Calculated properties

Formula; Symmetry; Theory; Isotropic shear modulus [GPa]; Polycrystalline Young's modulus E [GPa]; Poisson's ratio (polycrystalline average); C11 [GPa]; C12 [GPa]; C13 [GPa]; experimental value
Au; -; r²SCANh; 19.0; 54.7; 0.441; 168; 148; 148; shear modulus 27 GPa (approximate value), Young's modulus 78 GPa (isotropic), Poisson's ratio 0.42, C11 191 GPa (fcc), C12 163.1 GPa (fcc, 298 K)
monticellite (CaMgSiO4); -; LAK; 60.9; 155; 0.272; 161; 81.5; 62.5; shear modulus 55.2 GPa (monticellite (olivine), single crystal, 298 K, isotropic average)
Bi2ZnB2O7; Pba2; r²SCAN0; 52.7; 136; 0.286; 180; 64.6; 74.9; -
KCl; -; r²SCAN+D3; 10.9; 27.9; 0.276; 51.5; 5.4; 5.4; shear modulus 9.47 GPa (300 K), Young's modulus 25 GPa (cubic, 293 K, polycrystal average from single-crystal data), Poisson's ratio 0.273 (rock salt, single crystal, 298 K, Hill average of single-crystal elastic constants, ultrasonic pulse), C11 40.9 GPa (single crystal, 298 K), C12 6.6 GPa (single crystal, 300 K, adiabatic)
MnV2O4; Fd-3m; optB88-vdW; 32.3; 91.3; 0.413; 204; 161; 161; -